* (1 3 0) Ca₂YAu₃ surface in Cmmm, top layer half a plane of Au, then Au and Ca₂Y: r2SCAN isotropic part of the surface stress tensor (positive for tension) 0.0 N/m
* ZnV₃O₈ in Iba2: r2SCAN+U and HSE06 strongest IR peak position 620 1/cm, intensity of the strongest IR band 2619 km/mol, total IR intensity 13560 km/mol, frequency of the highest polar LO mode 1023 1/cm
* Ba2Mg2Sb3 in C2/m: r2SCAN+rVV10 and r2SCAN average LO phonon energy 19 meV
* tetragonal YOF in P4/nmm: GW (G0W0@r2SCAN) calculated lowest direct bandgap 7.62 eV, quasiparticle renormalization factor Z at the VBM 0.79, QP weight at the CBM 0.86, calculated E_g^SOC 7.35 eV, calculated direct gap E_g,dir with spin-orbit coupling included 7.60 eV; vs measured: YOF (R-3m): band gap = 7.2 eV (powder)